DFT results

Measurements on Sc2O3 (Ia-3) find a band gap of 6.3 eV. According to HSE06 hybrid DFT, Sc2O3 in P-3m1 has a calculated electronic band gap of 5.22 eV.
At the r2SCAN meta-GGA level, CuFe2Ge2N5 in C2, No. 5 shows a maximal altermagnetic spin-splitting energy of 0.21 eV, an average altermagnetic spin splitting of 0.045 eV and a stabilization energy of the best altermagnetic state over the best non-altermagnetic state of 28.7 meV per magnetic atom.
According to r2SCAN+rVV10, PdNb2S4 in Pbam has a density of 4.63 g/cm³, an E_hull (compound itself excluded from the hull) of 378 meV per atom, an atomisation energy per atom of 5.06 eV atom⁻¹ and a total DOS at the Fermi energy of 0.71 per eV per atom.
According to r2SCAN meta-GGA, La4Cr3Os3O18 in Cm has an enthalpy of formation of -2.43 eV atom⁻¹.
According to r2SCAN+rVV10, CsInP2 in C2221, No. 20 has a density of 4.25 g/cm³, an E_hull (compound itself excluded from the hull) of 27 meV per atom and an atomisation energy per atom of 3.11 eV atom⁻¹.
At the GGA-PBEsol level, NbSiC2 in R3m, No. 160 (-0.75% uniaxial deformation along [1-100]) shows a calculated electronic band gap of 0.00 eV.
According to GGA-PBE, a (010)-oriented ordered Hf0.5Zr0.5N surface in C2/m, No. 12 (8.0 Å thick film) has a vacuum work function of 3.18 eV.
According to r2SCAN meta-GGA, CoO2H in Pnnm, No. 58 has a net magnetic moment μ of 0.00 Bohr magnetons per atom.
According to r2SCAN+rVV10, half-Heusler TiPtGe in F-43m, No. 216 has an atomic volume of 17.4 A^3/atom.
According to DFT-LDA, anti-rutile Ti2N (+1.2% biaxial strain parallel to (001)) has a D(E) averaged from about 0.2 eV below to about 0.2 eV above EF of 0.470 states/eV per atom, a strain energy of 5.206 meV per atom and an average in-plane stress (σxx + σyy)/2 (tensile > 0) of 5.719 GPa.
According to GGA-PBEsol, Au3Cd in I4/mmm, No. 139 has an e-ph-limited resistivity at room temperature, minimised over current direction of 4.40 micro-ohm cm, a ratio of the largest to the smallest principal resistivity of 1.20, a ρph(77 K) from Ziman's resistivity formula of 1.11 micro-ohm cm, a phonon-limited temperature coefficient of resistivity α (300 K) of 0.34 % per K, a Drude relaxation time at room temperature of 13.5 fs and a PBEsol plasma energy of 8.56 eV.
According to r2SCAN meta-GGA, SrThN4 in C2/m, No. 12 has a net magnetic moment μ of 0.00 Bohr magnetons per atom.
In the lab, As (yellow) shows a formation enthalpy of 14.6 kJ/mol (relative to grey arsenic). According to GGA-PBE, As in Im-3m, No. 229 has an enthalpy of formation of 0.45 eV atom⁻¹.
At the DFT-LDA level, YIn2Cu3O6 in C2/m, No. 12 (remark: doubtful: it includes the strain energy of another functional's geometry) shows an enthalpy of formation of -1.74 eV atom⁻¹.
According to r2SCAN meta-GGA, K5Tl(IO3)6 in P3 has an enthalpy of formation of -0.95 eV atom⁻¹.
At the r2SCAN meta-GGA level, Pt3Pb7 in Im-3m, No. 229 shows a calculated electronic band gap of 0.00 eV.
At the r2SCAN+rVV10 with independent particles and HSE06's gap, at 589 nm level, AlSb in F-43m shows a refractive-index anisotropy Δn at 589 nm (when below the direct energy gap) of 0.000 and an index of refraction at λ = 589 nm (if hν is below the direct bandgap) of 3.69.
At the PET-MAD-S 1.6 (machine-learned potential) level, YScGaN3 in P3m1, No. 156 shows a single-crystal elastic constant C44 of 85.50 GPa, a Poisson's ratio (Hill) of 0.305, a polycrystalline longitudinal elastic wave velocity vl of 7.177 km/s, a transverse elastic wave velocity in the polycrystal of 3.800 km/s and a θD from elastic constants of 556.8 K.
At the r2SCAN meta-GGA level, CoSbAs in P21/c, No. 14 shows a density of 8.05 g/cm³, an E_hull (compound itself excluded from the hull) of -11 meV per atom and an atomisation energy per atom of 3.59 eV atom⁻¹.
According to r2SCAN, for the best-conducting or the mean polarisation, Cs2AuSn2 in Cmcm has a lowest plasmon excitation energy (polarization-averaged or polarized along the best-conducting direction) of 6.98 eV.
According to AM05, α-MgH2 in P42/mnm (-0.5% uniaxial strain along [110]) has a strain energy of 0.077 meV per atom and a σ (uniaxial, tension positive) of -0.480 GPa.
According to GGA-PBEsol, MoH2 in I4/mmm, No. 139 (at the lattice parameters of TiH2) has a D(E) averaged from about 0.2 eV below to about 0.2 eV above EF of 0.417 states/eV per atom, a Fermi-surface average of vF of 5.480 10⁵ m/s, a VRH shear modulus G of 90.20 GPa, a polycrystalline Young's modulus (Hill) of 238.6 GPa, a single-crystal elastic constant C11 of 354.8 GPa and a single-crystal elastic constant C12 of 139.0 GPa.
According to r2SCAN+rVV10, TiSnO4 in I-4m2, No. 119 has an enthalpy of formation of -2.57 eV atom⁻¹.
At the GGA-PBE level, SrBi3 in Pm-3n shows a density of 8.81 g/cm³, an E_hull (compound itself excluded from the hull) of 180 meV per atom, an atomisation energy per atom of 2.57 eV atom⁻¹ and a total DOS at the Fermi energy of 0.63 per eV per atom.